trigonal In3P2As (P3m1, no. 156); PBEsol; wavenumber of the lowest-lying optical phonon at the Brillouin zone centre (negative if imaginary): 42.97 1/cm; average linear thermal expansion coefficient at 300 K: 4.416 ×10⁻⁶ K⁻¹; α_⊥c(300 K): 4.293 ×10⁻⁶ K⁻¹; c-axis coefficient of thermal expansion (CTE) at 300 K: 4.661 ×10⁻⁶ K⁻¹; macroscopic Grüneisen parameter at 300 K: 0.571; heat capacity C_p at 300 K: 138.54 J/(mol K)
L12 YIn3; PBEsol; wavenumber of the lowest-lying optical phonon at the Brillouin zone centre (negative if imaginary): 94.73 1/cm; average linear thermal expansion coefficient at 300 K: 17.34 ×10⁻⁶ K⁻¹; macroscopic Grüneisen parameter at 300 K: 1.899; heat capacity C_p at 300 K: 101.64 J/(mol K); standard entropy at 298.15 K: 176.72 J/(mol K); vs expt.: linear thermal expansion coefficient 18.2 10⁻⁶/K (293 K, X-ray diffraction)
NiB (Pnma); PET-OMAD-S (machine-learned potential); wavenumber of the lowest-lying optical phonon at the Brillouin zone centre (negative if imaginary): 178.0 1/cm; average linear thermal expansion coefficient at 300 K: 8.928 ×10⁻⁶ K⁻¹; macroscopic Grüneisen parameter at 300 K: 1.842; heat capacity C_p at 300 K: 37.66 J/(mol K); standard entropy at 298.15 K: 34.54 J/(mol K); vs expt.: NiB (Cmcm): heat capacity 34.63 J/(mol K) (298.15 K), standard entropy 30.1 J/(mol K) (298 K)
geikielite (magnesium metatitanate) (MgTiO3), pressure: 2.5 GPa; PET-OMAD-S (machine-learned potential); wavenumber of the lowest-lying optical phonon at the Brillouin zone centre (negative if imaginary): 218.1 1/cm; average linear thermal expansion coefficient at 300 K: 8.098 ×10⁻⁶ K⁻¹; macroscopic Grüneisen parameter at 300 K: 1.419; heat capacity C_p at 300 K: 92.60 J/(mol K); standard entropy at 298.15 K: 74.55 J/(mol K); vs expt.: MgTiO3 (R-3) at ambient pressure: linear thermal expansion coefficient 9.2 10⁻⁶/K (313 to 673 K, commercial dielectric ceramic grade), heat capacity 91.88 J/(mol K) (298 K); MgTiO3 (geikielite, rhombohedral, R-3) at ambient pressure: standard entropy 17.82 cal/(mol K) (298 K)
hexagonal NiSe (P63/mmc); PBEsol; wavenumber of the lowest-lying optical phonon at the Brillouin zone centre (negative if imaginary): 102.4 1/cm; average linear thermal expansion coefficient at 300 K: 14.23 ×10⁻⁶ K⁻¹; α_⊥c(300 K): 12.93 ×10⁻⁶ K⁻¹; c-axis coefficient of thermal expansion (CTE) at 300 K: 16.84 ×10⁻⁶ K⁻¹; macroscopic Grüneisen parameter at 300 K: 2.151; heat capacity C_p at 300 K: 49.98 J/(mol K); vs expt.: NiSe (phase not stated): heat capacity 53.4 J/(mol K) (298 K)
LiCu2Al (Fm-3m); PET-OMAD-S (machine-learned potential); wavenumber of the lowest-lying optical phonon at the Brillouin zone centre (negative if imaginary): 128.9 1/cm; average linear thermal expansion coefficient at 300 K: 19.14 ×10⁻⁶ K⁻¹; macroscopic Grüneisen parameter at 300 K: 1.755; heat capacity C_p at 300 K: 90.48 J/(mol K); standard entropy at 298.15 K: 113.20 J/(mol K)
rhombohedral ordered Mg0.5Zn0.5Se (R3m, no. 160); PBEsol; wavenumber of the lowest-lying optical phonon at the Brillouin zone centre (negative if imaginary): 50.70 1/cm; average ε_∞: 6.013; average linear thermal expansion coefficient at 300 K: 6.204 ×10⁻⁶ K⁻¹; macroscopic Grüneisen parameter at 300 K: 0.644; heat capacity C_p at 300 K: 46.76 J/(mol K); standard entropy at 298.15 K: 69.32 J/(mol K)
tetragonal Zr2CN (P4/mmm, no. 123); PBEsol; wavenumber of the lowest-lying optical phonon at the Brillouin zone centre (negative if imaginary): 215.2 1/cm; average linear thermal expansion coefficient at 300 K: 5.872 ×10⁻⁶ K⁻¹; α_⊥c(300 K): 5.845 ×10⁻⁶ K⁻¹; c-axis coefficient of thermal expansion (CTE) at 300 K: 5.926 ×10⁻⁶ K⁻¹; macroscopic Grüneisen parameter at 300 K: 1.711; heat capacity C_p at 300 K: 77.92 J/(mol K)
delafossite ScCuO2 (R-3m, no. 166); PBEsol; wavenumber of the lowest-lying optical phonon at the Brillouin zone centre (negative if imaginary): 133.8 1/cm; average linear thermal expansion coefficient at 300 K: 2.913 ×10⁻⁶ K⁻¹; α_⊥c(300 K): 5.606 ×10⁻⁶ K⁻¹; c-axis coefficient of thermal expansion (CTE) at 300 K: -2.471 ×10⁻⁶ K⁻¹; macroscopic Grüneisen parameter at 300 K: 0.478; heat capacity C_p at 300 K: 78.60 J/(mol K)
rhombohedral gallium trifluoride (GaF3); PBEsol; wavenumber of the lowest-lying optical phonon at the Brillouin zone centre (negative if imaginary): 137.6 1/cm; average linear thermal expansion coefficient at 300 K: 19.53 ×10⁻⁶ K⁻¹; α_⊥c(300 K): 28.21 ×10⁻⁶ K⁻¹; c-axis coefficient of thermal expansion (CTE) at 300 K: 2.187 ×10⁻⁶ K⁻¹; macroscopic Grüneisen parameter at 300 K: 0.686; heat capacity C_p at 300 K: 83.12 J/(mol K); vs expt.: heat capacity 89 J/(mol K) (298.15 K)
cubic NbRu2Ti (Fm-3m, no. 225); PET-OMAD-S (machine-learned potential); wavenumber of the lowest-lying optical phonon at the Brillouin zone centre (negative if imaginary): 180.2 1/cm; average linear thermal expansion coefficient at 300 K: 7.522 ×10⁻⁶ K⁻¹; macroscopic Grüneisen parameter at 300 K: 1.935; heat capacity C_p at 300 K: 94.92 J/(mol K); standard entropy at 298.15 K: 124.56 J/(mol K)
rhombohedral ordered Mg0.5Zn0.5Te (R3m, no. 160); PBEsol; wavenumber of the lowest-lying optical phonon at the Brillouin zone centre (negative if imaginary): 39.16 1/cm; average linear thermal expansion coefficient at 300 K: 6.557 ×10⁻⁶ K⁻¹; macroscopic Grüneisen parameter at 300 K: 0.642; heat capacity C_p at 300 K: 47.66 J/(mol K); standard entropy at 298.15 K: 79.88 J/(mol K)
LaAuSb2 (P4/nmm); PBEsol; wavenumber of the lowest-lying optical phonon at the Brillouin zone centre (negative if imaginary): 38.73 1/cm; average linear thermal expansion coefficient at 300 K: 14.86 ×10⁻⁶ K⁻¹; macroscopic Grüneisen parameter at 300 K: 2.041; heat capacity C_p at 300 K: 101.28 J/(mol K); standard entropy at 298.15 K: 187.92 J/(mol K)
RbYS2 (R-3m); PET-OMAD-S (machine-learned potential); wavenumber of the lowest-lying optical phonon at the Brillouin zone centre (negative if imaginary): 75.60 1/cm; average linear thermal expansion coefficient at 300 K: 16.99 ×10⁻⁶ K⁻¹; α_⊥c(300 K): 14.21 ×10⁻⁶ K⁻¹; c-axis coefficient of thermal expansion (CTE) at 300 K: 22.55 ×10⁻⁶ K⁻¹; macroscopic Grüneisen parameter at 300 K: 1.528; heat capacity C_p at 300 K: 96.32 J/(mol K)
rhombohedral AlBP2 (R3m, no. 160); PET-OMAD-S (machine-learned potential); wavenumber of the lowest-lying optical phonon at the Brillouin zone centre (negative if imaginary): 132.2 1/cm; average linear thermal expansion coefficient at 300 K: 3.692 ×10⁻⁶ K⁻¹; α_⊥c(300 K): 5.973 ×10⁻⁶ K⁻¹; c-axis coefficient of thermal expansion (CTE) at 300 K: -0.870 ×10⁻⁶ K⁻¹; macroscopic Grüneisen parameter at 300 K: 0.577; heat capacity C_p at 300 K: 74.92 J/(mol K)
GaAlP2 (P-4m2); PBEsol; wavenumber of the lowest-lying optical phonon at the Brillouin zone centre (negative if imaginary): 116.9 1/cm; average linear thermal expansion coefficient at 300 K: 3.777 ×10⁻⁶ K⁻¹; macroscopic Grüneisen parameter at 300 K: 0.559; heat capacity C_p at 300 K: 85.08 J/(mol K); standard entropy at 298.15 K: 95.48 J/(mol K)
rhombohedral lutetium oxide fluoride (LuOF) (R-3m, no. 166); PBEsol; wavenumber of the lowest-lying optical phonon at the Brillouin zone centre (negative if imaginary): 98.09 1/cm; average linear thermal expansion coefficient at 300 K: 11.60 ×10⁻⁶ K⁻¹; macroscopic Grüneisen parameter at 300 K: 1.923; heat capacity C_p at 300 K: 63.51 J/(mol K); standard entropy at 298.15 K: 69.75 J/(mol K)
F2Pb (Fm-3m); PET-OMAD-S (machine-learned potential); wavenumber of the lowest-lying optical phonon at the Brillouin zone centre (negative if imaginary): 104.9 1/cm; average linear thermal expansion coefficient at 300 K: 34.89 ×10⁻⁶ K⁻¹; macroscopic Grüneisen parameter at 300 K: 3.153; heat capacity C_p at 300 K: 78.24 J/(mol K); standard entropy at 298.15 K: 114.66 J/(mol K); vs expt.: linear thermal expansion coefficient 25.4 10⁻⁶/K (295 K, X-ray diffraction), Grüneisen parameter 2.08 (fluorite, thermal expansion data), heat capacity 74.28 J/(mol K) (fluorite, 300 K), standard entropy 114.4 J/(mol K) (β, 298.15 K)
BaPd (Cmcm); PET-OMAD-S (machine-learned potential); wavenumber of the lowest-lying optical phonon at the Brillouin zone centre (negative if imaginary): 63.88 1/cm; average linear thermal expansion coefficient at 300 K: 19.04 ×10⁻⁶ K⁻¹; macroscopic Grüneisen parameter at 300 K: 1.360; heat capacity C_p at 300 K: 50.44 J/(mol K); standard entropy at 298.15 K: 104.32 J/(mol K)
RuO2 (P42/mnm); PBEsol; wavenumber of the lowest-lying optical phonon at the Brillouin zone centre (negative if imaginary): 179.8 1/cm; average linear thermal expansion coefficient at 300 K: 3.153 ×10⁻⁶ K⁻¹; macroscopic Grüneisen parameter at 300 K: 0.893; heat capacity C_p at 300 K: 55.23 J/(mol K); standard entropy at 298.15 K: 47.97 J/(mol K); vs expt.: linear thermal expansion coefficient 3.6 10⁻⁶/K (polycrystal, 293 K), heat capacity 56.5 J/(mol K) (298 K)
AgInTe2 (I-42d); PBEsol; wavenumber of the lowest-lying optical phonon at the Brillouin zone centre (negative if imaginary): 30.61 1/cm; average linear thermal expansion coefficient at 300 K: 5.142 ×10⁻⁶ K⁻¹; macroscopic Grüneisen parameter at 300 K: 0.562; heat capacity C_p at 300 K: 97.56 J/(mol K); standard entropy at 298.15 K: 189.44 J/(mol K); vs expt.: linear thermal expansion coefficient 5.5 10⁻⁶/K
cubic strontium difluoride (SrF2) (Fm-3m, no. 225); PET-OMAD-S (machine-learned potential); wavenumber of the lowest-lying optical phonon at the Brillouin zone centre (negative if imaginary): 212.4 1/cm; average linear thermal expansion coefficient at 300 K: 18.92 ×10⁻⁶ K⁻¹; macroscopic Grüneisen parameter at 300 K: 1.762; heat capacity C_p at 300 K: 70.20 J/(mol K); standard entropy at 298.15 K: 82.92 J/(mol K); vs expt.: linear thermal expansion coefficient 18.1 10⁻⁶/K (fluorite, single crystal), Grüneisen parameter 1.62 (CaF2 structure, thermodynamic), heat capacity 69.9 J/(mol K) (295 K), standard entropy 82.13 J/(mol K) (298 K)
L10 PtZn (P4/mmm), at 2.5 GPa; PET-OMAD-S (machine-learned potential); wavenumber of the lowest-lying optical phonon at the Brillouin zone centre (negative if imaginary): 162.9 1/cm; average linear thermal expansion coefficient at 300 K: 11.50 ×10⁻⁶ K⁻¹; macroscopic Grüneisen parameter at 300 K: 2.384; heat capacity C_p at 300 K: 48.96 J/(mol K); standard entropy at 298.15 K: 74.14 J/(mol K)
tetragonal ordered Ga0.5Al0.5N (I-42d, no. 122); PET-OMAD-S (machine-learned potential); wavenumber of the lowest-lying optical phonon at the Brillouin zone centre (negative if imaginary): 207.0 1/cm; average linear thermal expansion coefficient at 300 K: 3.518 ×10⁻⁶ K⁻¹; macroscopic Grüneisen parameter at 300 K: 0.782; heat capacity C_p at 300 K: 33.44 J/(mol K); standard entropy at 298.15 K: 27.62 J/(mol K)
ScCuS2 (P3m1); PBEsol; wavenumber of the lowest-lying optical phonon at the Brillouin zone centre (negative if imaginary): 108.6 1/cm; average linear thermal expansion coefficient at 300 K: 11.44 ×10⁻⁶ K⁻¹; α_⊥c(300 K): 9.937 ×10⁻⁶ K⁻¹; c-axis coefficient of thermal expansion (CTE) at 300 K: 14.45 ×10⁻⁶ K⁻¹; macroscopic Grüneisen parameter at 300 K: 1.552; heat capacity C_p at 300 K: 91.72 J/(mol K)
tetragonal lead titanium oxide (PbTiO3), pressure: 20 GPa; PBEsol; wavenumber of the lowest-lying optical phonon at the Brillouin zone centre (negative if imaginary): 11.70 1/cm; average linear thermal expansion coefficient at 300 K: 3.380 ×10⁻⁶ K⁻¹; macroscopic Grüneisen parameter at 300 K: 0.886; heat capacity C_p at 300 K: 99.10 J/(mol K); standard entropy at 298.15 K: 118.90 J/(mol K); vs expt.: PbTiO3 (P4mm) at ambient pressure: linear thermal expansion coefficient -4.5 10⁻⁶/K (298 to 623 K), heat capacity 104.4 J/(mol K) (298 K); PbTiO3 (macedonite, P4mm) at ambient pressure: standard entropy 111.9 J/(mol K) (298.15 K)
Ca2NCl (R-3m); PBEsol; wavenumber of the lowest-lying optical phonon at the Brillouin zone centre (negative if imaginary): 130.0 1/cm; average linear thermal expansion coefficient at 300 K: 15.71 ×10⁻⁶ K⁻¹; α_⊥c(300 K): 14.15 ×10⁻⁶ K⁻¹; c-axis coefficient of thermal expansion (CTE) at 300 K: 18.82 ×10⁻⁶ K⁻¹; macroscopic Grüneisen parameter at 300 K: 1.515; heat capacity C_p at 300 K: 90.44 J/(mol K)
trigonal Pb2CdTe3 (P-3m1, no. 164); PET-OMAD-S (machine-learned potential); wavenumber of the lowest-lying optical phonon at the Brillouin zone centre (negative if imaginary): 47.87 1/cm; average linear thermal expansion coefficient at 300 K: 19.22 ×10⁻⁶ K⁻¹; macroscopic Grüneisen parameter at 300 K: 1.893; heat capacity C_p at 300 K: 152.88 J/(mol K); standard entropy at 298.15 K: 324.78 J/(mol K)
rhombohedral ordered ZnS0.5Te0.5 (R3m, no. 160); PET-OMAD-S (machine-learned potential); wavenumber of the lowest-lying optical phonon at the Brillouin zone centre (negative if imaginary): 48.92 1/cm; average linear thermal expansion coefficient at 300 K: 9.715 ×10⁻⁶ K⁻¹; α_⊥c(300 K): 1.618 ×10⁻⁶ K⁻¹; c-axis coefficient of thermal expansion (CTE) at 300 K: 25.91 ×10⁻⁶ K⁻¹; macroscopic Grüneisen parameter at 300 K: 1.025; heat capacity C_p at 300 K: 47.34 J/(mol K)
tetragonal Ga3N2As (I-4m2, no. 119); PET-OMAD-S (machine-learned potential); wavenumber of the lowest-lying optical phonon at the Brillouin zone centre (negative if imaginary): 97.50 1/cm; average linear thermal expansion coefficient at 300 K: 5.633 ×10⁻⁶ K⁻¹; macroscopic Grüneisen parameter at 300 K: 0.891; heat capacity C_p at 300 K: 123.24 J/(mol K); standard entropy at 298.15 K: 140.34 J/(mol K)
tetragonal ZrRuNiSi2 (I-4m2, no. 119); PET-OMAD-S (machine-learned potential); wavenumber of the lowest-lying optical phonon at the Brillouin zone centre (negative if imaginary): 141.1 1/cm; average linear thermal expansion coefficient at 300 K: 8.524 ×10⁻⁶ K⁻¹; macroscopic Grüneisen parameter at 300 K: 1.831; heat capacity C_p at 300 K: 110.10 J/(mol K); standard entropy at 298.15 K: 128.20 J/(mol K)
hexagonal beryllium (Be) (P63/mmc, no. 194); PET-OMAD-S (machine-learned potential); wavenumber of the lowest-lying optical phonon at the Brillouin zone centre (negative if imaginary): 466.3 1/cm; average linear thermal expansion coefficient at 300 K: 12.77 ×10⁻⁶ K⁻¹; α_⊥c(300 K): 13.85 ×10⁻⁶ K⁻¹; c-axis coefficient of thermal expansion (CTE) at 300 K: 10.61 ×10⁻⁶ K⁻¹; macroscopic Grüneisen parameter at 300 K: 1.374; heat capacity C_p at 300 K: 15.92 J/(mol K); vs expt.: linear thermal expansion coefficient 11.5 10⁻⁶/K (fibre), linear thermal expansion coefficient 12.3 10⁻⁶/K (hcp, in the basal plane, 293 K), linear thermal expansion coefficient 11 10⁻⁶/K (A3, single crystal, along c), Grüneisen parameter 1.2 (295 K, experimental ambient value of the thermodynamic parameter), heat capacity 16.45 J/(mol K) (at STP)